DFT results

At the DFT-LDA level, Ruddlesden-Popper Ba₂O₄Zr shows a computed smallest direct gap of 3.183 eV.

At the DFT-LDA level, the (112̄0) CuPt-ordered AsIn₂Sb surface (4.4-Å-thick slab) shows a computed smallest direct gap of 1.451 eV. When InAs0.50Sb0.50 (alloy, zinc blende, F-43m) is measured, the band gap is 0.11 eV (film, 5 K, magneto-infrared transmission).

According to GW (G₀W₀@PBE), GePtZr [F4̄3m, no. 216] has a computed smallest direct gap of 2.433 eV.

According to DFT (PBE), a sheet of SnBiSbTe4 [R3m] (2 layers) has a computed smallest direct gap of 0.443 eV.

According to hybrid DFT (HSE06), O₅TaV [P2/m, no. 10] (external pressure of 15 GPa) has a computed smallest direct gap of 2.067 eV.

According to WC, wurtzite BP [P6₃mc, no. 186] has a computed smallest direct gap of 2.718 eV. Experimentally, BP (F-43m) has a smallest direct gap of 4.25 eV (film, photo- and electroreflectance).

According to HSEsol, BeS₂Zn [P4̄m2, no. 115] (-2.4% [100] uniaxial strain) has a computed smallest direct gap of 3.965 eV.

According to HSE06@PBE, antifluorite K₂S (+2% [111] uniaxial strain) has a computed smallest direct gap of 3.517 eV.

According to DFT (r2SCAN), Cs3Sb [P63/mmc] has a computed smallest direct gap of 0.545 eV. As measured, Cs3Sb (alloy, Fd-3m) has a band gap of 1.6 eV (300 K).

At the PBE0@PBE level, BeTe [F-43m] (at 4 GPa) shows a computed smallest direct gap of 5.055 eV. In the lab, BeTe (zinc blende, F-43m) at ambient pressure shows a smallest direct gap of 4.1 eV (300 K, optical reflection).

According to hybrid DFT (HSE06), AsIn₃PSb [Imm2, no. 44] has a computed smallest direct gap of 0.499 eV.

According to DFT (r2SCAN), rhombohedral BaO₃Ti has a computed smallest direct gap of 3.071 eV. As measured, BaO3Ti (P4mm) has a smallest direct gap of 3.05 eV (298 K, optical absorption).